DFT results

## CuSrAs [P$\bar{6}$m2]
r²SCAN results
energy above the convex hull: 27 meV/atom
cohesive energy E$_c$: 3.77 eV per atom
electronic density of states at the Fermi level N(E$_F$): 0.16 per eV per atom
band-structure Sommerfeld coefficient γ$_{band}$: 1.14 mJ/(mol K²)
ρ$_{calc}$: 5.58 g/cm^3

## Ba$_5$OS$_4$ [I4]
r2SCAN+rVV10 results
lattice vibrational entropy at 50 K: 59 J/(mol K)
lattice vibrational entropy at 100 K: 157 J/(mol K)
lattice vibrational entropy at 200 K: 299 J/(mol K)
lattice vibrational entropy at 298 K: 392 J/(mol K)
lattice vibrational entropy at 600 K: 563 J/(mol K)
lattice vibrational entropy at 1000 K: 689 J/(mol K)

## Ti$_5$Sb$_3$S [P6$_3$/mcm]
r²SCAN results
energy above the convex hull: 49 meV/atom
cohesive energy E$_c$: 4.57 eV per atom
electronic density of states at the Fermi level N(E$_F$): 0.65 per eV per atom
band-structure Sommerfeld coefficient γ$_{band}$: 13.77 mJ/(mol K²)
ρ$_{calc}$: 6.59 g/cm^3
formation energy per atom including spin-orbit coupling: -0.785 eV per atom

## TiC$_6$ [R$\bar{3}$m], double counting: fixed, bands: pbesol, kelvin: 600
PBEsol+DMFT at 600 K with a fixed double counting results
smaller of the magnetic-ion shares of the valence and conduction band edge states in DMFT, taken as 0 when no gap exists or a wide band sets it: 0.00 %
electronic heat capacity coefficient by DMFT: 34.3 mJ/(mol K²)

## ordered Ta$_{0.5}$Nb$_{1.5}$Ni [Fmm2], same cell size and shape as TaW$_3$Ni$_2$
PBEsol+DMFT results
electronic specific heat coefficient C$_{el}$/T: 9.189 mJ/(mol K²)

## Co$_3$HoB$_2$ [P6/mmm]
PBEsol+DMFT results
electronic specific heat coefficient C$_{el}$/T: 8.808 mJ/(mol K²)

## AlGa$_2$Pt$_2$NiTi$_3$ [Amm2]
r²SCAN results
energy above the convex hull: 0.0 meV/atom
cohesive energy E$_c$: 5.20 eV per atom
electronic density of states at the Fermi level N(E$_F$): 0.23 per eV per atom
band-structure Sommerfeld coefficient γ$_{band}$: 4.77 mJ/(mol K²)
ρ$_{calc}$: 9.39 g/cm^3
formation energy per atom including spin-orbit coupling: -0.825 eV per atom

## CoGe$_2$Al$_6$ [P$\bar{6}$2m]
PBEsol+DMFT results
electronic specific heat coefficient C$_{el}$/T: 4.428 mJ/(mol K²)

## AlMnV [I4mm]
PBEsol+DMFT results
electronic specific heat coefficient C$_{el}$/T: 11.103 mJ/(mol K²)

## NiFeZr$_2$Sb$_2$ [I$\bar{4}$2d]
r²SCAN results
constant-volume heat capacity at 50 K: 30.6 J/(mol K)
constant-volume heat capacity at 100 K: 87.0 J/(mol K)
constant-volume heat capacity at 200 K: 128.4 J/(mol K)
constant-volume heat capacity at 298 K: 139.8 J/(mol K)
constant-volume heat capacity at 600 K: 147.0 J/(mol K)
constant-volume heat capacity at 1000 K: 148.8 J/(mol K)

## CoRh$_2$Se$_6$ [C2/m]
PBEsol+DMFT results
electronic specific heat coefficient C$_{el}$/T: 7.344 mJ/(mol K²)

## Ta$_5$HfC$_4$ [C2/m]
r²SCAN results
energy above the convex hull: 107 meV/atom
cohesive energy E$_c$: 8.34 eV per atom
electronic density of states at the Fermi level N(E$_F$): 0.27 per eV per atom
band-structure Sommerfeld coefficient γ$_{band}$: 6.4 mJ/(mol K²)
ρ$_{calc}$: 14.31 g/cm^3
formation energy per atom including spin-orbit coupling: -0.692 eV per atom

## Ni$_5$SiP [P4/mmm]
PBEsol+DMFT results
electronic specific heat coefficient C$_{el}$/T: 14.140 mJ/(mol K²)

## Cd$_3$CaF$_8$ [Pm$\bar{3}$m]
PET-OMAD-S (machine-learned potential) results
isotropically averaged linear thermal expansion coefficient (TEC) at room temperature: 18.09 ×10⁻⁶ K⁻¹
overall Grueneisen parameter (T = 300 K): 1.949
constant-pressure heat capacity at room temperature: 277.3 J/(mol K)
absolute entropy at 298.15 K: 325.8 J/(mol K)

## In$_3$Ag [P4/mmm]
r²SCAN results
energy above the convex hull: 53 meV/atom
cohesive energy E$_c$: 2.51 eV per atom
electronic density of states at the Fermi level N(E$_F$): 0.36 per eV per atom
band-structure Sommerfeld coefficient γ$_{band}$: 3.36 mJ/(mol K²)
ρ$_{calc}$: 8.08 g/cm^3

## Sr$_5$P$_2$O$_2$ [Pbam]
PET-MAD, harmonic, on a structure that the potential relaxed and DFT didn't results
upper-to-lower edge frequency ratio of the lowest phonon band gap (machine-learning potential, 1 if no gap): 1.17
ZPE (MLIP): 33.6 meV/atom
MLIP vibrational entropy S$_{vib}$ at 298 K: 306.0 J/(mol K)

## AgCd2AlO4 [I-42m]
r²SCAN results
lattice vibrational entropy at 50 K: 38.4 J/(mol K)
lattice vibrational entropy at 100 K: 85.6 J/(mol K)
lattice vibrational entropy at 200 K: 160.8 J/(mol K)
lattice vibrational entropy at 298 K: 219.2 J/(mol K)
lattice vibrational entropy at 600 K: 341.6 J/(mol K)
lattice vibrational entropy at 1000 K: 439.2 J/(mol K)

## tetragonal zircon BiVO4 [I41/amd]
r²SCAN results
isotropically averaged linear thermal expansion coefficient (TEC) at room temperature: 8.176 ×10⁻⁶ K⁻¹
linear thermal expansivity normal to the c-axis at room temperature: 5.553 ×10⁻⁶ K⁻¹
linear thermal expansion coefficient parallel to the c axis at room temperature: 13.42 ×10⁻⁶ K⁻¹
overall Grueneisen parameter (T = 300 K): 1.352
constant-pressure heat capacity at room temperature: 116.64 J/(mol K)
absolute entropy at 298.15 K: 143.10 J/(mol K)
experiment: BiVO4 (monoclinic, C2/c): linear thermal expansion coefficient = 4.664 10⁻⁶/K (ceramic, 298 to 508 K, dilatometry)

## Au$_2$Mg$_2$Ca [I4/mmm]
r²SCAN results
energy above the convex hull: 13 meV/atom
cohesive energy E$_c$: 3.12 eV per atom
electronic density of states at the Fermi level N(E$_F$): 0.41 per eV per atom
band-structure Sommerfeld coefficient γ$_{band}$: 4.85 mJ/(mol K²)
ρ$_{calc}$: 7.21 g/cm^3
formation energy per atom including spin-orbit coupling: -0.665 eV per atom

## Pt$_9$NbZr$_2$ [P4/mmm]
r²SCAN results
energy above the convex hull: 73 meV/atom
cohesive energy E$_c$: 6.66 eV per atom
electronic density of states at the Fermi level N(E$_F$): 0.47 per eV per atom
band-structure Sommerfeld coefficient γ$_{band}$: 13.2 mJ/(mol K²)
ρ$_{calc}$: 17.48 g/cm^3
formation energy per atom including spin-orbit coupling: -0.888 eV per atom

## InNb$_4$SiC$_2$ [P$\bar{6}$m2]
r²SCAN results
energy above the convex hull: 68 meV/atom
cohesive energy E$_c$: 6.57 eV per atom
electronic density of states at the Fermi level N(E$_F$): 0.39 per eV per atom
band-structure Sommerfeld coefficient γ$_{band}$: 7.44 mJ/(mol K²)
ρ$_{calc}$: 7.51 g/cm^3

## Ca2SiSe4 [Pnma]
r2SCAN+rVV10 results
lattice vibrational entropy at 50 K: 32.9 J/(mol K)
lattice vibrational entropy at 100 K: 90.3 J/(mol K)
lattice vibrational entropy at 200 K: 180.6 J/(mol K)
lattice vibrational entropy at 298 K: 242.2 J/(mol K)
lattice vibrational entropy at 600 K: 359.1 J/(mol K)
lattice vibrational entropy at 1000 K: 447.3 J/(mol K)

## BaRuP [P4/nmm], (101) surface, 14.9 Å film
PBEsol+DMFT results
electronic specific heat coefficient C$_{el}$/T: 5.055 mJ/(mol K²)

## Co$_3$LaO$_6$ [C2/m]
r2SCAN+U results
constant-volume heat capacity at 50 K: 19 J/(mol K)
constant-volume heat capacity at 100 K: 51 J/(mol K)
constant-volume heat capacity at 200 K: 125 J/(mol K)
constant-volume heat capacity at 298 K: 175 J/(mol K)
constant-volume heat capacity at 600 K: 226 J/(mol K)
constant-volume heat capacity at 1000 K: 241 J/(mol K)